Computed values

As measured, Ti2Pd (I4/mmm) has a volume of 16.00 Å³/atom (diffraction). With r²SCAN, we obtain for C11b Ti₂Pd a cell volume per atom of 16.0 A^3/atom.